formula & space group & system & theory & remark & result & experimental value \\
\hline
Br6 Te1 Tl2 & P4/mnc, No. 128 & structure relaxed with r2SCAN+rVV10 & CAM-B3LYP & - & calculated smallest direct gap 5.24 eV & optical gap 2.06 eV (optical) \\
Cr5 S4 & I4/m, No. 87 & - & r2SCAN & - & electric field gradient V$_{zz}$ at S -1.27 ×10²¹ V/m²; η$_Q$(S) 0.77; abs(C$_Q$) for S 2.14 MHz; highest zero-field quadrupole resonance frequency of the S nuclei 1.17 MHz & - \\
Zr2O & P42/mnm & - & r2SCAN & - & plasma frequency 3.95 eV; root-mean-square Fermi velocity 4.61 ×10⁵ m/s; interconnect figure of merit ρλ 14.9 ×10⁻¹⁶ Ω m²; minimum unscreened plasma frequency 3.94 eV; maximum Drude plasma frequency 3.98 eV; ρ$_{0λ}$ along the best axis 14.4 ×10⁻¹⁶ Ω m² & - \\
Al1 Cu1 Ge1 S4 & I$\bar{4}$, No. 82 & - & r2SCAN & signs depend on the cell's orientation & frequency-doubling coefficient d$_{31}$ 12.0 pm/V; frequency-doubling coefficient d$_{14}$ 11.4 pm/V & - \\
Ag(111) [Fm$\bar{3}$m] on top of Ca$_2$ZnN$_2$(110) [I4/mmm], lattice match 2 & - & - & r²SCAN+rVV10 & this method failed a lab check: work of separation & work of separation 1.08 J/m2 & - \\
Cr1 Ni3 Pt4 & I4/mmm, No. 139 & under uniaxial strain of -2.4% in the [001] direction & HSE06 & - & net magnetic moment μ 0.93 μB/atom & - \\
Al1 Cd3 Pt4 & I4/mmm, No. 139 & - & PET-OMAD-S (machine-learned potential) & without LO-TO splitting & maximum zone-center phonon frequency (no LO-TO splitting) 255 cm-1 & - \\
zinc-blende MgSe & F$\bar{4}$3m, No. 216 & ε$_{biax}$ = +3% in the (001) plane & HSE06 & - & ρ 3.219 g/cm^3; mean NN distance 2.589 Å; min. Se–1NN distance 2.589 Å; largest Se–ligand distance in the first coordination shell 2.589 Å; ε$_⊥$ (normal to the (001) plane) -4.377 % & unstrained MgSe (rock salt, Fm-3m): density 4.2 g/cm³ \\
Cu1 Sb2 Ti5 (1 1 0) surface & I4/mcm, No. 140 & top layer half a layer of Ti$_2$Sb$_2$, then 2 Ti & r2SCAN & - & electron work function 4.19 eV & - \\
Co1 Pd1 Zn2 & P4/mmm, No. 123 & - & r2SCAN & - & mean atomic spin moment of cobalt including its induced spin density 1.49 Bohr magnetons & - \\
Ag3 Au1 Y4 (1 0 4) surface & P4/mmm, No. 123 & top layer Ag3 Au1 Y4, then Ag3 Au1 Y4 & r2SCAN & - & electron work function 3.34 eV & - \\
Ba2Pt4Ga3Bi & P-4m2 & - & r2SCAN & - & interband ε$_2$ at 3 eV 7.5; interband ε$_2$ at 5 eV 7.4 & - \\
Ca3 Na1 O6 Ru1 & R$\bar{3}$c, No. 167 & Ir substituting for Ru, 1 in every 4 substituted & r2SCAN & not the ground state; doubtful & ΔE$_{sub}$ 1.30 eV & - \\
Co2PdAl4 & I4/mmm & - & r2SCAN & - & net magnetic moment μ 0.00 μB/atom & - \\
Ca1 Sb2 Zn1 & I4/mmm, No. 139 & 121Sb Mössbauer spectroscopy & r²SCAN+rVV10 & - & mean isomer shift δ with respect to InSb -0.34 mm/s & - \\
PaN(100) [Fm$\bar{3}$m] on top of NaMgF$_3$(101) [Pnma] & - & - & r²SCAN+rVV10 & - & shortest interatomic distance across the interface 2.35 Å; interfacial dipole energy 1.24 eV & - \\